We ran DD-RSH-CAM on the Ag interstitial in anatase titanium dioxide [I41/amd, No. 141] (remark: further charges may be stable) and found that its charge-state transition level (+3/+2) referenced to the VBM is 1.92 eV, its charge-state transition level (+3/+2) under the CBM is 2.72 eV, its charge-state transition level (+2/+1) referenced to the VBM is 2.44 eV and its charge-state transition level (+2/+1) under the CBM is 2.20 eV.
We ran r2SCAN + spin-orbit coupling on strontium cobalt nickel arsenide (SrCoNiAs2) [I-4m2, No. 119] and found that its spin magnetization μ₀M is 0.23 T.
We ran DFT-HSE06 on Ag vacancy in AgInGeTe4 [I-4] and found that its charge-state transition level (0/-1) referenced to the VBM is 0.03 eV and its charge-state transition level (0/-1) under the CBM is 1.32 eV.
We ran DFT-r2SCAN on Rb2Pu(PO4)2 [P-3, No. 147] and found that its local magnetic moment on Pu is 3.59 Bohr magnetons.
We ran DFT-HSE06 on Be2HgZnSe4 [Cm] and found that its theoretical E_gap is 2.07 eV.
We ran SCAN on intermetallic Sc2HfCu2 [P-3m1, No. 164] and found that its heat of formation is -0.09 eV per atom.
We ran DFT-r2SCAN on intermetallic YRh2Pd3 [Cmmm, No. 65] and found that its CIE 1976 lightness is 84, its a* is 1, its CIE 1976 b* coordinate is 3 and its CIELAB chroma C* is 3.
When conduction electrons in chromium diphosphide (CrP2) [C2/m, No. 12] is calculated with r2SCAN + spin-orbit coupling (remark: The undoped crystal's own electrons and holes change the coefficient by 10 μV/K or more up to 10²¹ per cm³ at 300 K, up to 10²¹ at 600 K and up to 10²¹ at 900 K, and the second set's often at heavier doping and lower temperature too. Those values, of which some even have their sign reversed, hang on the overlap, and on giving electrons and holes the same relaxation time. r2SCAN can close a real gap. HSE06 gives these bands no gap), the Seebeck coefficient α for a doping density of 1e+18/cm³ at 900 K is 16 μV K⁻¹, the Seebeck coefficient α for a doping density of 1e+19/cm³ at 900 K is 16 μV K⁻¹, the Seebeck coefficient α for a doping density of 1e+20/cm³ at 900 K is 16 μV K⁻¹ and the Seebeck coefficient α for a doping density of 1e+21/cm³ at 900 K is 11 μV K⁻¹.
We ran r2SCAN+rVV10 on barium silver sulfide (BaAg5S4) [P-1, No. 2] and found that its V/N is 24.9 Å³/atom.
When AuScAs2O7 [C2, No. 5] is calculated with DFT-r2SCAN, the elastic constant C44 is 58.3 GPa, the elastic constant C55 is 61.0 GPa, the elastic constant C66 is 28.1 GPa, the elastic constant C15 is -6.6 GPa, the elastic constant C25 is 8.9 GPa and the elastic constant C35 is 22.3 GPa.
We ran DFT-r2SCAN on intermetallic Pt2VGa [P4/mmm, No. 123] and found that its interband contribution to ε2 at 3 eV is 21 and its interband contribution to ε2 at 5 eV is 9.6.
We ran DFT-r2SCAN on lanthanum aluminum silicide (La3AlSi2) [Pnma, No. 62] and found that its shear modulus G is 34.7 GPa, its elastic modulus is 85.0 GPa, its Poisson coefficient is 0.22, its density is 5.10 g/cm³, its inverse volume compressibility is 49.1 GPa and its Ranganathan–Ostoja-Starzewski anisotropy index is 0.40.
We ran DFT-r2SCAN on magnesium gallium tin nitride (MgGaSnN3) [Cc, No. 9] and found that its theoretical widest band gap in the vicinity of the Fermi level is 1.685 eV and its theoretical energy of the lowest unoccupied state relative to the highest occupied state is 1.685 eV.
We ran r2SCAN+rVV10 on a-Si35Mg7.2O19.1N38.7 (remark: a learned potential made the glass; this method failed its lab check; its conductivities tend to be low) and found that its κAF at 100 K is 0.475 W/m·K, its κAF at 150 K is 0.749 W/m·K, its κAF at 200 K is 0.956 W/m·K, its κAF at 250 K is 1.11 W/m·K, its κAF at 400 K is 1.38 W/m·K and its κAF at 500 K is 1.48 W/m·K.
We ran MACE-MPA-0+D3(BJ) (machine-learned potential) on a freestanding sheet of O3-nickel dioxide (1 monolayer) and found that its cleavage energy Ecl is 0.10 J m-2.
When ZrNbPt4 [C2/m] is calculated with DFT-r2SCAN, the unscreened Drude ħω_p is 4.47 eV, the lowest of the three principal unscreened plasma energies is 4.02 eV, the lowest plasmon energy ħω_pl is 12.13 eV, the solar absorptance αs (opaque) is 50 %, the visible light transmittance of a 10 nm film is 21 % and the energy width ΔE of the hyperbolic window is 0.00 eV.
We ran rVV10 on niobium dioxyfluoride (NbO2F) [Cc, No. 9] and found that its lowest zone-center optical phonon frequency (negative if imaginary) is 70.45 cm^-1.
We ran r2SCAN+rVV10 on chromium technetium oxide (CrTc2O8) [C2/m, No. 12] and found that its distance between the nearest technetium and oxygen atoms is 1.69 angstrom and its distance between the nearest chromium and oxygen atoms is 1.93 angstrom.
When Mg10TiSnO8(BO3)4 [C2/m, No. 12] is calculated with DFT-r2SCAN, the Ti 3d PDOS per atom integrated over occupied states is 1.9, the occupied Ti 3d band center relative to the valence band maximum is -2.75 eV, the Sn 5s PDOS per atom integrated over occupied states is 0.7, the occupied Sn 5s band center relative to the valence band maximum is -6.39 eV, the Sn 5p PDOS per atom integrated over occupied states is 0.9 and the occupied Sn 5p band center relative to the valence band maximum is -3.61 eV.
When potassium mercury zinc fluoride (KHgZnF6) [P-31c, No. 163] is calculated with DFT-r2SCAN, the heat of formation is -2.08 eV per atom.
We ran DFT-HSE06 on bismuth indium gallium sulfide (BiIn2GaS6) [C2/c, No. 15] and found that its theoretical E_gap is 2.20 eV.
When CoAs2O6 [P-31m] is calculated with r2SCAN+rVV10, the magnetization M is 0.00 μB/atom.
We ran DFT-r2SCAN on SrY2O4 [Cmcm] and found that its V/N is 14.9 Å³/atom. Measurements on SrY2O4 (Pnma) find a volume of 14.58 Å³/atom (diffraction).
We ran DFT-r2SCAN on thallium actinium fluoride (TlAcF4) [I41/amd, No. 141] and found that its ΔE(VB1–VB2) is 0.00 eV.
When Y2MnBBi [P4/mmm, No. 123] is calculated with r2SCAN+rVV10, the highest magnetic moment on any atom is 1.88 Bohr magnetons, the magnetization is 0.04 T, the absolute DOS spin polarization at EF is 8 % and the min(E_non-FM) − EFM is -33 meV per magnetic atom.
We ran r2SCAN+rVV10 on a film of cadmium(0001) on C40-structured vanadium disilicide (11−21) and found that its interfacial cleavage energy is 1.32 J m-2, its work of adhesion (capped at twice the metal surface energy) is 0.92 J m-2, its angle of contact is 0 deg and its interfacial separation is 2.38 angstrom.
We ran DFT-r2SCAN on KRa2IO6 [Fm-3m, No. 225] and found that its conduction-band effective mass is 0.48 m_e.
When rubidium lanthanum sulfide (RbLaS2) [R-3m, No. 166] (at T = 600 K) is calculated with r2SCAN+rVV10, the lattice contribution to the thermal conductivity parallel to a is 1.9 W/m·K, the κ_lat (b axis) is 1.9 W/m·K and the κL along c is 1.1 W/m·K.
We ran DFT-r2SCAN on interstitial Ag in amorphous Si2N2O (mean over sites) (remark: the same calculation in HSE06 failed its lab check in oxides; a learned potential made the glass) and found that its charge-state transition level (+2/+1) referenced to the VBM is -0.61 eV, its charge-state transition level (+1/0) referenced to the VBM is 2.32 eV, its charge-state transition level (0/-1) referenced to the VBM is 2.39 eV and its charge-state transition level (+1/-1) referenced to the VBM is 2.35 eV.
We ran r2SCAN+rVV10 on P-6m2 TaN(10-10) on P-1 Fe3Al2Si3(001) (remark: this method failed a lab check: work of separation) and found that its work of separation (WoS) is 2.30 J m-2.
When intermetallic Pt2Ga5 [C2/c, No. 15] is calculated with DFT-r2SCAN, the average interband dielectric loss factor ε″ over the 800–2500 nm band is 38.
When intermetallic BaCa2Mg2In2 [R-3m, No. 166] is calculated with DFT-r2SCAN, the elastic constant C11 is 69.5 GPa, the elastic constant C12 is 15.6 GPa, the elastic constant C13 is 12.0 GPa, the elastic constant C33 is 43.2 GPa, the elastic constant C44 is 18.9 GPa and the elastic constant C14 is -1.2 GPa.